When InAs (#187) is calculated with hybrid DFT (HSE06), the calculated E$_{g}$ is 0.0 eV. Measurements on InAs (cubic, F-43m) find a band gap of 0.35 eV (293 K). We ran DFT (r2SCAN) on ordered VFe$_{2}$Ge$_{0.5}$Si$_{0.5}$ (#123) and found that its magnetic moment per atom is 0.0 Bohr magnetons per atom. When Li$_{3}$AgBr$_{2}$ (#139) is calculated with DFT (r2SCAN), the electron effective mass is 0.09 m0. We ran r2SCAN+U on Ag$_{3}$Mn(PO$_{4}$)$_{2}$ (#2) and found that its ΔH$_{f}$ is -1.8 eV per atom. We ran DFT (r2SCAN) on Hf$_{2}$MoN (#71) and found that its lowest ω$_{opt}$(Γ) (< 0 if imaginary) is 108.6 cm⁻¹. We ran r2SCAN+rVV10 on Cd3(AsO4)2 (P21/c) and found that its bulk elastic modulus is 58 GPa. When Ti6WAl3 (P21/m) is calculated with DFT (r2SCAN), the ΔH$_{f}$ is -0.3 eV per atom. We ran r2SCAN+rVV10 with HSE06 band edges on Ba$_{3}$V$_{2}$O$_{8}$ (01$\bar{1}$5) (R$\bar{3}$m)/GeS (100) (Pnma) and found that its VBO (Ba$_{3}$V$_{2}$O$_{8}$ relative to GeS) is -2.78 eV and its CBO (Ba$_{3}$V$_{2}$O$_{8}$ relative to GeS) is 0.88 eV. When RbNiCrCl$_{6}$ (#149) is calculated with hybrid DFT (HSE06), the calculated min. direct gap is 4.16 eV. When YSc$_{2}$Cu$_{4}$Ge$_{2}$Si$_{2}$ (#71) is calculated with DFT (r2SCAN), the elastic shear modulus is 83.2 GPa, the modulus of elasticity is 202 GPa, the Poisson's coefficient ν is 0.22, the crystal density is 6.05 g cm⁻³, the incompressibility K is 119 GPa and the universal anisotropy index (5G_V/G$_{R}$ + K$_{V}$/K$_{R}$ − 6) is 0.09. We ran DFT (r2SCAN) on LuPb4Sb3O13 (R3m) and found that its V$_{zz}$(Lu) is 8.13 ×10²¹ V/m², its EFG asymmetry (Lu) is 0.00, its Lu NQCC (absolute value) is 686 MHz, its highest pure quadrupole resonance frequency of lutetium is 147 MHz, its V$_{zz}$(Sb) is -13.2 ×10²¹ V/m² and its EFG asymmetry (Sb) is 0.00. We ran r2SCAN+rVV10 with HSE06 band edges on Rb$_{2}$O (111) (Fm$\bar{3}$m)/KLaS$_{2}$ (0001) (R$\bar{3}$m) and found that its VBO (Rb$_{2}$O relative to KLaS$_{2}$) is 1.22 eV and its CBO (Rb$_{2}$O relative to KLaS$_{2}$) is 0.522 eV. When CsDyZnTe$_{3}$ (#63) (absolute temperature 300 K) is calculated with r2SCAN+rVV10, the a-axis lattice thermal conductivity is 1.8 W m-1 K-1, the κ$_{L}$ along b is 0.47 W m-1 K-1 and the lattice thermal conductivity κ$_{l}$ in the c direction is 1.1 W m-1 K-1. We ran DFT (r2SCAN) on La$_{3}$Ag$_{4}$Au$_{2}$ (#12) and found that its elastic constant C$_{11}$ is 85.9 GPa, its elastic constant C$_{12}$ is 74.2 GPa, its elastic constant C$_{13}$ is 49.7 GPa, its elastic constant C$_{22}$ is 117 GPa, its elastic constant C$_{23}$ is 67.5 GPa and its elastic constant C$_{33}$ is 86.5 GPa. We ran DFT (r2SCAN) on Sr$_{2}$YHfO$_{6}$ (#14) and found that its elastic constant C$_{11}$ is 205 GPa, its elastic constant C$_{12}$ is 99.9 GPa, its elastic constant C$_{13}$ is 86.0 GPa, its elastic constant C$_{22}$ is 212 GPa, its elastic constant C$_{23}$ is 80.2 GPa and its elastic constant C$_{33}$ is 212 GPa. When ZrOS (100) (P2$_{1}$3)/RbLuO$_{2}$ (0001) (R$\bar{3}$m), coincidence cell 2 is calculated with r2SCAN+rVV10 with HSE06 band edges, the VBO (ZrOS relative to RbLuO$_{2}$) is -2.24 eV and the CBO (ZrOS relative to RbLuO$_{2}$) is -3.93 eV. When CaAl$_{2}$Se$_{4}$ (#66) (ion: Mn2+, site: Ca) is calculated with a hybrid's calculation of manganese's light (HSE06 ΔSCF on r2SCAN+U's structure, scaled to measurement), the Mn²⁺ photoluminescence (PL) energy is 2.149 eV. We ran r2SCAN+U on Ca$_{2}$Co$_{3}$O$_{8}$ (#2) and found that its elastic constant C$_{24}$ is 7.2 GPa, its elastic constant C$_{25}$ is 14.1 GPa, its elastic constant C$_{26}$ is 1.8 GPa, its elastic constant C$_{34}$ is 9.7 GPa, its elastic constant C$_{35}$ is 7.8 GPa and its elastic constant C$_{36}$ is -4.6 GPa. We ran r2SCAN+rVV10 on the BP (110) (F$\bar{4}$3m)/ZnSiO$_{3}$ (110) (C2/c) interface and found that its work of separation is 1.12 J/m^2, its shortest interfacial contact distance is 1.45 Å and its interface dipole barrier is -0.971 eV. When MnSe2 (R-3m) is calculated with r2SCAN+rVV10, the μ_Mn is 3.27 μB and the μ_Se is -0.16 μB. In experiments on MnSe2 (cubic, Pa-3), the ordered moment is 5 μB (for Mn, 4.2 K). When Co$_{5}$Pd (#65) is calculated with DFT (r2SCAN), the L* is 84, the a* (CIELAB colour) is 1, the yellowness (b*) is 0.00 and the CIELAB chroma C* is 1. We ran BLYP+D3(BJ)+SOC on SbAsN$_{6}$ (#146) and found that its bulk elastic modulus is 98 GPa. When Pt$_{5}$Ge (#12) is calculated with DFT (r2SCAN), the n(Pt 5d) per atom summed over filled states is 9.0, the occupied Pt 5d band centre relative to E$_{F}$ is -3.37 eV, the n(Ge 4s) per atom summed over filled states is 1.5, the occupied Ge 4s band centre relative to E$_{F}$ is -9.49 eV, the n(Ge 4p) per atom summed over filled states is 2.6 and the occupied Ge 4p band centre relative to E$_{F}$ is -5.27 eV. We ran r2SCAN+rVV10 on NaCeAgSe3 (P21/m) and found that its V$_{zz}$(Na) is 0.36 ×10²¹ V/m², its EFG asymmetry (Na) is 0.18, its Na NQCC (absolute value) is 0.915 MHz, its highest pure quadrupole resonance frequency of sodium is 0.460 MHz, its V$_{zz}$(Ag) is 2.50 ×10²¹ V/m² and its EFG asymmetry (Ag) is 0.33. When Ca$_{3}$Pd$_{2}$In$_{9}$ (#71) is calculated with DFT (r2SCAN), the n(Pd 4d) per atom summed over filled states is 9.4, the occupied Pd 4d band centre relative to E$_{F}$ is -2.96 eV, the n(In 5s) per atom summed over filled states is 1.1, the occupied In 5s band centre relative to E$_{F}$ is -5.93 eV, the n(In 5p) per atom summed over filled states is 2.4 and the occupied In 5p band centre relative to E$_{F}$ is -2.87 eV. We ran DFT (r2SCAN) on a (100) slab of CaPt$_{3}$P (#129) (terminated by a half layer of CaPtP, with 2 Pt beneath) and found that its electron work function is 4.3 eV. We ran r2SCAN+rVV10 on RbCeGaS$_{4}$ (#11) and found that its average QTAIM atomic volume of Rb is 28.0 Å^3, its average QTAIM atomic volume of Ce is 18.7 Å^3, its average QTAIM atomic volume of Ga is 11.6 Å^3 and its average QTAIM atomic volume of S is 30.4 Å^3. When Y$_{3}$HfN$_{4}$ (#65) is calculated with DFT (r2SCAN), the elastic shear modulus is 147 GPa, the modulus of elasticity is 353 GPa, the Poisson's coefficient ν is 0.20, the crystal density is 7.60 g cm⁻³, the incompressibility K is 196 GPa and the universal anisotropy index (5G_V/G$_{R}$ + K$_{V}$/K$_{R}$ − 6) is 0.01. When NaBaScSi$_{2}$O$_{7}$ (#11) is calculated with DFT (r2SCAN), the ΔH$_{f}$ is -3.2 eV per atom. When P-4m2 CdZnTe2(100) [zincblende (110)] on I4/mmm Ca4Bi2O(001) is calculated with r2SCAN+rVV10, the work of separation is 0.410 J/m^2, the shortest interfacial contact distance is 3.00 Å and the interface dipole barrier is 0.761 eV. When Ca$_{3}$GaP$_{3}$ (#64) (absolute temperature 600 K) is calculated with DFT (r2SCAN), the a-axis lattice thermal conductivity of a single 100 nm grain is 1.2 W m-1 K-1, the intragrain lattice thermal conductivity along b for a grain size of 100 nm is 1.2 W m-1 K-1 and the single-grain lattice thermal conductivity κ$_{l}$ (c axis, 100 nm grain) is 1.3 W m-1 K-1. We ran r2SCAN with spin–orbit coupling on p-type carriers in CaMg$_{2}$P$_{2}$ (#164) and found that its Seebeck coefficient at 300 K and a carrier concentration of 1e+18 cm⁻³ is 434 uV/K, its Seebeck coefficient at 300 K and a carrier concentration of 1e+19 cm⁻³ is 244 uV/K, its Seebeck coefficient at 300 K and a carrier concentration of 1e+20 cm⁻³ is 107 uV/K and its Seebeck coefficient at 300 K and a carrier concentration of 1e+21 cm⁻³ is 50 uV/K.